Simulation summary

Ti3ZnC2 MAX phase, Zr_Ti center (3-fold site), substituted fraction x = 1/24 by DFT (r2SCAN) → length of lattice vector a 3.077 Å, lattice parameter c 18.56 Å, average bond length at the dopant site (3 nearest neighbors) 2.222 Å, relative change in volume per atom 0.978 %
NaSc(SeO3)2 (Pnma) by BEEF-vdW → length of lattice vector a 13.039 Å, lattice constant b 5.578 Å, lattice parameter c 8.361 Å [measured: a = 12.807, b = 5.465, c = 8.141 Å (298 K, diffraction, on the paper's own axes)]
Cd4SnSe5 (I4/mmm), -1% axial strain in the [110] direction by DFT (r2SCAN) → length of lattice vector a 4.052 Å, lattice parameter c 28.81 Å, calculated density 6.763 g/cm³, mean nearest-neighbour (NN) spacing 2.829 Å, shortest Sn–X distance (X in the first shell) 2.846 Å, maximum first-shell bond length around tin 2.941 Å
Ba4Ga4SnSe12 (P-42_1c) by DFT-PBE → length of lattice vector a 13.932 Å, lattice parameter c 6.551 Å [measured: a = 13.607, c = 6.51 Å (tetragonal)]
Hf2RuSi2 (C2/m) by DFT (r2SCAN) → length of lattice vector a 9.915 Å, lattice constant b 3.997 Å, lattice parameter c 9.419 Å
B2 SnTe by DFT (r2SCAN) → length of lattice vector a 3.883 Å, calculated density 6.986 g/cm³, mean nearest-neighbour (NN) spacing 3.363 Å, shortest Te–X distance (X in the first shell) 3.363 Å, maximum first-shell bond length around tellurium 3.363 Å [measured: SnTe (β, cubic, Fm-3m): density 6.445 g/cm³]
SnSe (I4/m) by hybrid DFT (HSE06) → length of lattice vector a 11.87 Å, lattice parameter c 3.923 Å, calculated density 4.749 g/cm³, mean nearest-neighbour (NN) spacing 2.704 Å, shortest Sn–X distance (X in the first shell) 2.704 Å, maximum first-shell bond length around tin 3.273 Å [measured: SnSe (orthorhombic distorted rock salt, Pnma): density 6.18 g/cm³ (300 K)]
In2Al4N5As (P3m1) by DFT (r2SCAN) → length of lattice vector a 3.373 Å, lattice parameter c 16.73 Å, calculated density 4.860 g/cm³, mean nearest-neighbour (NN) spacing 1.960 Å